First-principles data

HSE06 with spin-orbit coupling run on Na3AsSe4 (I-43m, cubic) finished: excess of the least direct gap over the band gap by HSE06 with spin-orbit coupling = 0.00 eV, narrowing of HSE06's band gap by spin-orbit coupling = 0.06 eV
PBEsol run on SrSe (Fm-3m), on the lattice of CaSe finished: mean distance to the nearest neighbour = 2.938 Å, mean distance from the Sr site to its 6 nearest neighbours = 2.938 Å
anisotropic Eliashberg theory in PBEsol run on ZrTiN (Imma, orthorhombic) finished: superconducting temperature by anisotropic Eliashberg theory = 0.0 K
PBEsol, at 300 K with vibrations run on Ir5Zn2SiB2 (P4/mbm, tetragonal) finished: volume at 300 K with vibrations by PBEsol = 12.39 Å³ per atom
rev-vdW-DF2 run on rock-salt ZrC (Fm-3m) finished: density of states within about 0.4 eV of the Fermi level = 0.156 states/eV per atom
PBEsol+DMFT at 600 K with a fixed double counting run on Co7Al (Im-3m, cubic), double counting: fixed, kelvin: 600 finished: magnetic ions' share of the states at the poorer edge of the gap by DMFT, taken as 0 if there is no gap or a wide band sets it = 0.0 %
r²SCAN with independent particles and HSE06's gap, where absorption reaches 1 per μm run on KCuHfS3 (Cmcm, orthorhombic), gap: HSE06, wavelength: 589, thickness: 500 (remark: by direct transitions alone, 0.07 eV above the indirect gap) finished: photon energy at which absorption reaches 1 per μm = 1.71 eV
r²SCAN+U run on Mn2PtReF12 (R-3) finished: net moment = 0.0 μB per atom
r²SCAN+rVV10 run on Y2SnCl2 (R-3m) finished: net moment = 0.0 μB per atom
r2SCAN run on LiY2CuSe4 (R3m, rhombohedral) finished: energy of formation = -1.7 eV per atom
PBEsol run on ScAu4 (I4/m, tetragonal) finished: volume = 17 Å³ per atom
VASP (PBEsol) run on GaAs, doped with 10^16.1 cm⁻³ Cd and 10^17.2 cm⁻³ O, grown at 875 °C with anion share 0.5 finished: log10 of the holes per cm³ = 16.34, supersaturation = 0.821 eV
PBE against the same mixture run on Hf7O8N4 (P1, triclinic), compare: mixture finished: energy in PBE above the mixture of its competing phases = 33 meV per atom
r2SCAN run on ordered In1.5Al0.5F3 (Pnnm, orthorhombic) finished: volume = 17 Å³ per atom
DD-r²SCANH run on ScHS (P63/mmc) finished: theoretical band gap = 1.8 eV
PET-OMat-S+D3(BJ) (machine-learned potential) run on 2H-SnS2 finished: lowest optical phonon at the zone centre (negative if imaginary) = 199.8 cm⁻¹
PBE run on β-SrSi2 finished: energy of formation = -0.4 eV per atom [observed: formation enthalpy -120.9 kJ/mol (298 K, Knudsen effusion mass spectrometry and weight loss)]
r2SCAN run on Li3Ge (R-3m, rhombohedral) finished: density = 2.59 g/cm³, energy above competing phases = -1 meV/atom, cohesive energy = 2.53 eV/atom, states at Fermi level = 0.15 per eV per atom
PBEsol run on Ba2YNbO6 (Fm-3m, cubic) finished: energy of formation = -3.2 eV per atom
r²SCAN+rVV10 run on Ba2HgTeO6 (I4/m, tetragonal) finished: density = 7.74 g/cm³, energy above competing phases = -18 meV/atom, cohesive energy = 4.49 eV/atom
PBEsol, for the best-conducting or the mean polarisation run on Li2PtSb (F-43m), wavelength: 633, thickness: 10 finished: energy of the lowest plasmon for the best-conducting or the mean polarisation = 1.98 eV
rev-vdW-DF2 run on Zn3SiSe (P3m1, trigonal), 2D sheet, N = 2 layers finished: cleavage energy = 0.4 J/m²
r²SCAN+rVV10 with independent particles and HSE06's gap, where absorption reaches 1 per μm run on K2NiP2 (Cmcm, orthorhombic) (remark: by direct transitions alone, 0.28 eV above the indirect gap) finished: photon energy at which absorption reaches 1 per μm = 2.09 eV
PBE run on Li2CoCl4 (Cmmm) finished: theoretical band gap = 0.6 eV